AgTaO3 (space group R-3c)
functional: r2SCAN
modulus of rigidity: 74 GPa
Young's modulus E: 196 GPa

U2Ni3Al (space group P63/mmc), (10-10) surface, 8.9 Å film
functional: PBEsol
surface energy: 2.13 J/m2

TiAsO4F (space group C2/m, no. 12)
functional: PBEsol
remark: doubtful
me*: 4.80 m0

Ti4GaPb (space group P-6m2, no. 187)
functional: HSE06
incompressibility: 126 GPa

Ba2PdCu3Sb4 (space group P-4m2, no. 115)
functional: r2SCAN
L*: 67
color coordinate a*: 2
CIELAB b*: -7
metric chroma C*ab: 8

Ca4(O2)F6 (space group Cmmm, no. 65)
functional: r²SCAN+rVV10
theoretical density: 3.23 g/cm^3
energy relative to competing phases: 34 meV per atom
cohesive energy per atom: 5.40 eV per atom

Cs2Rb2PdTe2Cl2 (space group Cmcm)
functional: DD-r²SCANH with spin-orbit coupling
difference between the lowest direct and fundamental band gaps (E_dir − Eg) in DD-r2SCANH: 0.95 eV

K3ScBr6 (space group P2_1/c, no. 14)
functional: r²SCAN+rVV10 shifted to the HSE06 gap
long-wavelength limit of the optical refractive index n∞: 1.74
high-frequency relative permittivity: 3.03
refractive index at 589 nm: 1.78
optical birefringence (λ → ∞): 0.006
birefringence Δn at 589 nm: 0.007
Vd: 27

K3Pm3ThSe8 (space group R-3m, no. 166)
functional: r²SCAN+rVV10
me*: 0.70 m0

chalcopyrite copper indium sulfide, (100) biaxial strain, ε∥ = -3%, ε⊥ = 0
functional: MGGAC
computed direct gap Eg,dir: 0.835 eV
observed: unstrained CuInS2 (chalcopyrite, I-42d): band gap = 1.55 eV (single crystal, optical absorption)

CaPb2Sb2 (space group R-3m, no. 166)
functional: r2SCAN
theoretical density: 6.88 g/cm^3
energy relative to competing phases: -51 meV per atom
cohesive energy per atom: 3.07 eV per atom
density of states at the Fermi level: 0.04 per eV per atom

Y4PdPt5 (space group C2/m, no. 12)
functional: r2SCAN
incompressibility: 127 GPa